r²SCAN+rVV10 with HSE06 band edges gives orthorhombic Au2O3(110) covered by tetragonal AlInP2(100) [zincblende (110)] a valence-band edge of AlInP2 above that of Au2O3 of 0.09 eV.
r²SCAN gives Mg23Ba6 [Fm-3m] an electric field gradient (EFG) V_zz at barium nuclei of 8.21 ×10²¹ V/m², an electric field gradient asymmetry η at the barium nucleus of 0.00, an abs(C_Q) for Ba of 46.8 MHz and a frequency of the uppermost Ba NQR line of 23.4 MHz.
r²SCAN+D3(BJ)-ATM gives TaRb2FrO4 [I-42m] (under biaxial strain of +2% in the (001) plane, other dimensions fixed) an average ε_∞ of 2.678, a mean long-wavelength refractive index of 1.636 and a birefringence n_∥ − n_⊥ relative to the optic axis of 0.004.
r²SCAN+rVV10 gives K2ReI6 (potassium hexaiodorhenate(IV)) [P2_1/c] a dE_g/dP of -154 meV/GPa, a computed ∂E_g/∂(ln V) of 2.19 eV, a computed rate of change of the minimum vertical gap with the natural logarithm of volume of 1.58 eV, a log-log slope of magnetic moment versus volume of 0.14 and an incompressibility K of 14.2 GPa.
GGA-PBEsol predicts that ZrMn6Sn6 [P6/mmm] has a N(E) within ~0.4 eV of E_F of 0.560 states/eV per atom, a degree of spin polarisation around E_F of 0.36 % and a largest atomic spin magnetic moment of 2.297 Bohr magnetons. Measurements on it find an ordered moment of 2.11 μB (powder, for Mn, 2 K, neutron diffraction).
MACE-MPA-0 (machine-learned potential) gives NiAgMo6 [Pm-3] a modulus of rigidity (Hill average) of 81.25 GPa, a polycrystalline Young's modulus (Hill) of 222.3 GPa, a C11 of 446.2 GPa, a C12 of 199.0 GPa, a C44 of 60.97 GPa and a VRH Poisson's ratio of 0.368.
AM05 predicts that IrKS2 [P-3m1] has a mean atomic volume of 20.0 Å³/atom.
r²SCAN predicts that Sn4Rh2Ca [Pnma] has an electric field gradient (EFG) V_zz at calcium nuclei of 1.56 ×10²¹ V/m², an electric field gradient asymmetry η at the calcium nucleus of 0.46, an abs(C_Q) for Ca of 1.54 MHz and a frequency of the uppermost Ca NQR line of 0.323 MHz.